First-principles data

We ran r2SCAN+DMFT at 600 K with a fixed double counting on LaThCo4B4 [Cmmm] and found that its magnetic ions' share of the states at the poorer edge of the gap by DMFT, taken as 0 if there is no gap or a wide band sets it is 0.00 % and its electronic heat capacity coefficient by DMFT is 8 mJ/(mol K²).
We ran r2SCAN on Hf2Zn3Al [Fmmm] and found that its energy above hull is 9 meV/atom, its cohesive energy is 3.81 eV/atom, its states at Fermi level is 0.39 per eV per atom, its unenhanced Sommerfeld coefficient is 5.52 mJ/(mol K²), its density is 9.61 g/cm³ and its formation energy with spin-orbit coupling is -0.352 eV/atom.
When In2GePo [I-42d] is calculated with r2SCAN+rVV10, the energy above hull is 23 meV/atom, the cohesive energy is 3.07 eV/atom, the states at Fermi level is 0.003 per eV per atom, the unenhanced Sommerfeld coefficient is 0.024 mJ/(mol K²), the density is 6.32 g/cm³ and the formation energy with spin-orbit coupling is -0.085 eV/atom.
We ran r2SCAN, harmonic on PdPtS2 [Pmmm] and found that its ratio of the lowest phonon gap's upper edge to its lower (1 if there is no gap) by r2SCAN is 1.34, its zero-point energy by r2SCAN is 45.1 meV per atom and its vibrational entropy at 298 K by r2SCAN is 111.2 J/(mol K).
We ran PBEsol+DMFT on CoSn4 [P4/nbm] and found that its electronic heat capacity coefficient γ is 6.750 mJ/(mol K²).
When Rb3CuCd2Cl9 [P-3m1] is calculated with r2SCAN+rVV10, the energy above hull is 39 meV/atom, the cohesive energy is 3.07 eV/atom, the states at Fermi level is 0.15 per eV per atom, the unenhanced Sommerfeld coefficient is 5.2 mJ/(mol K²) and the density is 3.70 g/cm³.
We ran r2SCAN on Pd8InGe2 [Immm] and found that its energy above hull is 33 meV/atom, its cohesive energy is 4.37 eV/atom, its states at Fermi level is 0.31 per eV per atom, its unenhanced Sommerfeld coefficient is 7.9 mJ/(mol K²) and its density is 10.77 g/cm³.
When MnRh5Pd2 [I4/mmm] is calculated with r2SCAN, the energy above hull is 102 meV/atom, the cohesive energy is 4.90 eV/atom, the states at Fermi level is 1.32 per eV per atom, the unenhanced Sommerfeld coefficient is 24.96 mJ/(mol K²) and the density is 11.6 g/cm³.
As measured, LaRuSi3 (I4mm) has a Sommerfeld coefficient of 6.5 mJ/(mol K²) (at a low temperature, by relaxation calorimetry, on a polycrystal). We ran r2SCAN on LaRuSi3 [I4mm] and found that its energy above hull is 4 meV/atom, its cohesive energy is 5.58 eV/atom, its states at Fermi level is 0.37 per eV per atom, its unenhanced Sommerfeld coefficient is 4.30 mJ/(mol K²) and its density is 5.94 g/cm³.
When Y5Co2Pt [I4/mcm] is calculated with r2SCAN, the energy above hull is 40 meV/atom, the cohesive energy is 4.86 eV/atom, the states at Fermi level is 0.80 per eV per atom, the unenhanced Sommerfeld coefficient is 15.20 mJ/(mol K²), the density is 6.77 g/cm³ and the formation energy with spin-orbit coupling is -0.396 eV/atom.
We ran r2SCAN on ScPd5Zn2 [I4/mmm] and found that its energy above hull is 7 meV/atom, its cohesive energy is 4.16 eV/atom, its states at Fermi level is 0.37 per eV per atom, its unenhanced Sommerfeld coefficient is 6.96 mJ/(mol K²) and its density is 9.89 g/cm³.
We ran r2SCAN on ZnNi5Se8 [F-43m] and found that its energy above hull is 46 meV/atom, its cohesive energy is 3.60 eV/atom, its states at Fermi level is 0.46 per eV per atom, its unenhanced Sommerfeld coefficient is 15.1 mJ/(mol K²) and its density is 6.34 g/cm³.